Simulation summary

[HSE06@PBE] chalcopyrite-type SnZnP2: computed energy band gap = 1.66 eV; vs experimental value: band gap 1.45 eV (298 K)
[HSE06@PBE] LuOF in R-3m, rhombohedral: computed energy band gap = 7.21 eV
[LDA] GeS in P-6m2, hexagonal: computed energy band gap = 0.00 eV; vs experimental value: GeS (orthorhombic layered, Pnma): band gap 1.69 eV (80 K, optical absorption)
[GW (G0W0 from PBEsol)] AlN, +1% biaxial strain in the (0001) plane: computed energy band gap = 5.73 eV; vs experimental value: unstrained AlN (wurtzite, P63mc): band gap 6.23 eV (direct)
[r²SCAN] TlPb2Te2Br in I4/mmm: computed energy band gap = 1.49 eV
[HSE] HgAgSI in P212121, orthorhombic: computed energy band gap = 2.47 eV
[GGA-PBEsol] AgLaO2 in R-3m, rhombohedral, -1% uniaxial strain along [0001]: computed energy band gap = 2.90 eV
[revPBE] Ti2W2Si3Ge in Pmm2, orthorhombic: computed energy band gap = 0.00 eV
[HSE] TaKSe3 in C2221, orthorhombic: computed energy band gap = 0.00 eV
[LDA] Al7Cu4Ru in Pmmm, orthorhombic: computed energy band gap = 0.00 eV
[GGA-PBE] NbTaCN in Cm, monoclinic: computed energy band gap = 0.00 eV
[HSE03] CuAu-ordered In0.5Ga0.5P: computed energy band gap = 1.67 eV; vs experimental value: In0.5Ga0.5P (alloy, F-43m): band gap 1.9 eV (298 K, direct, random alloy (disordered Ga/In))
[GGA-PBEsol] NiPtCo in Imm2, orthorhombic, +1.5% uniaxial strain along [100], other dimensions held: computed energy band gap = 0.00 eV
[HSE] TaAgRb2S4 in Fddd, orthorhombic: computed energy band gap = 3.14 eV
[r2SCAN+rVV10] TeSe2O6 in P-3, trigonal: computed energy band gap = 1.16 eV
[HSE06@PBE] InGaAl2N4 in P-6m2: computed energy band gap = 2.52 eV
[HSE] RbHI2 in I4/mcm, tetragonal: computed energy band gap = 4.71 eV
[HSE06 with spin-orbit coupling] MoLiS2 in P-1, triclinic: computed energy band gap = 1.59 eV
[r²SCAN] In2Li3 in R-3m, rhombohedral, +4.5% shear strain between [1-100] and [0001]: computed energy band gap = 0.00 eV
[r²SCAN] Pt2Ti in I4/mmm, tetragonal: computed energy band gap = 0.00 eV
[HSE06@PBE] Al3PAs2 in I-4m2: computed energy band gap = 2.11 eV
[HSE] Te2S in C2, monoclinic: computed energy band gap = 1.21 eV
[HSE] NbTlO4 in P2/c, monoclinic: computed energy band gap = 3.56 eV
[PW91] CuCs2F6 in Fm-3m, cubic, -3% biaxial strain in the (001) plane (remark: doubtful: the gap is so narrow that the bands may be crossed or inverted): computed energy band gap = 0.06 eV
[PBE+D3(BJ)] GaSb, sheet: computed energy band gap = 0.00 eV
[r²SCAN] YBa2Ag5S6 in C2/m, monoclinic: computed energy band gap = 1.63 eV
[DD-r2SCANH with spin-orbit coupling] GeF2 in Pnma, orthorhombic: computed energy band gap = 6.89 eV
[HSE] Cs2O in Fm-3m, cubic: computed energy band gap = 2.82 eV; vs experimental value: Cs2O (R-3m): band gap 2.0 eV (n-type)
[PBE0@PBE] Ge2SnSiO8 in P1, triclinic: computed energy band gap = 5.52 eV
[r²SCAN] Ni4Fe8Y in I4/mmm, tetragonal: computed energy band gap = 0.00 eV
[r2SCAN0] NiBiO3 in R3c, rhombohedral, no spin: computed energy band gap = 0.00 eV; vs experimental value: NiBiO3 (triclinic distorted perovskite, P-1): band gap 1.1 eV (powder, soft X-ray emission and absorption)
[HSE] CdNaAs in Pnma, orthorhombic: computed energy band gap = 0.29 eV